Within DFT (r2SCAN), K2SeF6 (space group P-3m1) is found to have a theoretical band gap of 4.28 eV.
Within r2SCAN+rVV10, a (151) slab of BaThBi4 (space group Cmcm) is found to have a work function of 3.72 eV.
NbW3Te8 (space group Pmm2) was studied in r2SCAN+rVV10, where its density of states within about 0.4 eV of the Fermi level equals 0.320 states/eV per atom.
Ge4SSe2Te (space group Pm) (uniaxially strained by -3% along [010], zero transverse strain) was studied in DFT (LDA) (remark: doubtful: the gap is so narrow that the bands may be inverted), where its electron effective mass equals 0.23 electron masses.
Zr5Pb3Se (space group P6_3/mcm) was studied in DFT (PBEsol), where its phonon-limited resistivity at 300 K along the best direction equals 31.13 μΩ cm, its ratio of the highest to the lowest resistivity by direction equals 2.54, its phonon-limited resistivity at 77 K by Ziman's formula equals 8.97 μΩ cm, its rise of the phonon-limited resistivity with temperature at 300 K equals 0.356 % per K, its Drude lifetime of the electrons at 300 K equals 17.0 fs and its plasma energy in PBEsol equals 2.35 eV.
SrMgHF3 (space group Cmc2_1) was studied in hybrid DFT (HSE06) (remark: without LO-TO splitting), where its highest zone-center phonon equals 1204 cm⁻¹.
AgSnBSe4 (space group I-4) was studied in G0W0@r2SCAN, where its least direct gap by G0W0 from r2SCAN equals 2.22 eV and its excess of the least direct gap over the band gap by G0W0 from r2SCAN equals 0.07 eV.
Within DFT (PBEsol), wurtzite CdTe (space group P63mc) is found to have a shear modulus (Hill average) of 13.59 GPa, a Young's modulus (Hill average) of 36.77 GPa, an energy relative to the zinc blende structure of 4.01 meV/atom, a Poisson's ratio (Hill average) of 0.353 and a longitudinal speed of sound in a polycrystal of 3.210 km/s. In experiments on CdTe (F-43m), the shear modulus is 14.2 GPa and the longitudinal speed of sound is 3.08 km/s. In experiments on CdTe (zincblende, F-43m), the Young's modulus is 37 GPa and the Poisson's ratio is 0.41.
Within DFT (r2SCAN), Mo2AsN (space group P-6m2) is found to have an elastic Debye temperature of 546.6 K.
LaCuP (space group P6_3/mmc) was studied in DFT (r2SCAN), where its density equals 6.45 g/cm³, its cohesive energy equals 4.87 eV/atom and its states at Fermi level equals 0.75 per eV per atom.
CsCl-type TiOs was studied in PET-MAD-S 1.6 (machine-learned potential), where its longitudinal speed of sound in a polycrystal equals 5.045 km/s, its transverse speed of sound in a polycrystal equals 2.697 km/s and its elastic Debye temperature equals 365.8 K.
lithium thiocyanate (space group Cmcm) was studied in DFT (r2SCAN), where its electronic permittivity equals 2.82.
Within hybrid DFT (HSE06), Cs3As7 (space group P21/m) is found to have a theoretical band gap of 2.04 eV.
Within DFT (r2SCAN), SrP2N4 (space group Ima2) is found to have a magnetic moment of 0.00 μB per atom.
Within DFT (PBE), CaLa2Co6 (space group I41/amd) is found to have a formation energy of 0.02 eV per atom.
Within DFT (r2SCAN), CaTi4N5 (space group R-3m) is found to have a logarithmic mean energy of the phonons that couple in r2SCAN of 30.6 meV, a London penetration depth without defects in r2SCAN of 60 nm, a coherence length without defects in r2SCAN of 32 nm, a spread of the superconducting gap over the Fermi surface in r2SCAN of 30 % and a product of λ and the phonons' mean square energy in r2SCAN of 1135 meV².
sodium tin trichloride (space group Pnma) was studied in r2SCAN+rVV10, where its formation energy equals -1.59 eV per atom.
Within DFT (r2SCAN), MgTa2O6 (space group P42/mnm) is found to have a formation energy of -3.13 eV per atom.
Within DFT (r2SCAN), MgCrAs (space group P4/nmm) is found to have a density of 4.74 g/cm³, a cohesive energy of 3.16 eV/atom and a states at Fermi level of 0.013 per eV per atom.
Within DFT (r2SCAN), manganese(III) phosphate (space group C2/c) is found to have a theoretical least direct gap of 1.16 eV.
Within DFT (PBEsol), TiNbC2 (space group I4_1/amd) (remark: without LO-TO splitting) is found to have a highest zone-center phonon of 634 cm⁻¹.
Within DFT (r2SCAN), α-GeTe (space group R3m) (at 1.5 GPa) is found to have a volume of 26.5 Å³ per atom. Experimentally, GeTe (Fm-3m) at ambient pressure has a volume of 26.81 Å³/atom (diffraction).
Li3Al2CrO6 (space group C2/m) was studied in DFT (r2SCAN), where its largest atomic moment equals 2.40 μB, its magnetisation equals 0.00 T and its lead of parallel spins over the best other order equals -3 meV per magnetic atom.
Na2TaNbO6 (space group R-3) was studied in DFT (LDA) (remark: doubtful: it includes the strain energy of another functional's geometry), where its formation energy equals -2.87 eV per atom.
Within DFT (PBEsol), ScAlN2 (space group P-4m2) is found to have a lowest optical phonon at the zone centre (negative if imaginary) of 268.6 cm⁻¹, a mean lattice thermal conductivity at 300 K of 83.46 W/(m K), a lattice thermal conductivity across the c axis at 300 K of 96.88 W/(m K), a lattice thermal conductivity along the c axis at 300 K of 56.62 W/(m K) and a mean lattice thermal conductivity at 300 K with a single isotope of each element of 83.52 W/(m K).
lutetium (space group P6_3/mmc) (uniaxially strained by -2% along [0001]) was studied in DFT (PBEsol), where its lowest optical phonon at the zone centre (negative if imaginary) equals 76.40 cm⁻¹, its resistivity from phonons at 300 K (in the basal plane) equals 49.96 μΩ cm, its resistivity from phonons at 300 K (along c) equals 21.50 μΩ cm, its electron-phonon coupling constant λ equals 0.553 and its electrons' mean free path at 300 K equals 2.929 nm. Measurements on unstrained Lu (P63/mmc) find a resistivity of 76.6 μΩ cm (in the basal plane, 295 K, handbook value), a resistivity of 34.7 μΩ cm (single crystal, along c, 298 K) and an electron–phonon coupling constant of 0.31.
MnMoTeO6 (space group P21212) was studied in r2SCAN+rVV10, where its largest atomic moment equals 4.13 μB, its magnetisation equals 0.00 T and its lead of parallel spins over the best other order equals -18 meV per magnetic atom.
DyRu2Si2 (space group I4/mmm) was studied in DFT (PBE), where its volume equals 16.7 Å³ per atom. As measured, it has a volume of 16.04 Å³/atom (diffraction).
Within rev-vdW-DF2, NbMo2ReTe8 (space group Pmm2) is found to have a formation energy of -0.25 eV per atom.
Cu3Ni(OH)6Cl2 (space group R-3m) was studied in r2SCAN, harmonic, where its ratio of the lowest phonon gap's upper edge to its lower (1 if there is no gap) by r2SCAN equals 1.02, its top of the phonon spectrum by r2SCAN equals 3540 cm⁻¹ and its lowest optical phonon at Γ (negative if imaginary) by r2SCAN equals 105 cm⁻¹.
Mn2Al3Si2 (space group I4/mmm) was studied in DFT (r2SCAN), where its density equals 4.71 g/cm³, its cohesive energy equals 3.97 eV/atom and its states at Fermi level equals 0.326 per eV per atom.
Within DFT (r2SCAN), the He interstitial (He_i) in LaAl4C3N (space group Cm) is found to have a binding energy of one added He atom of -1.85 eV, a volume that one added He atom takes up of 3.5 Å³ and a change of the cell's net moment with one He atom added of 0.00 μB.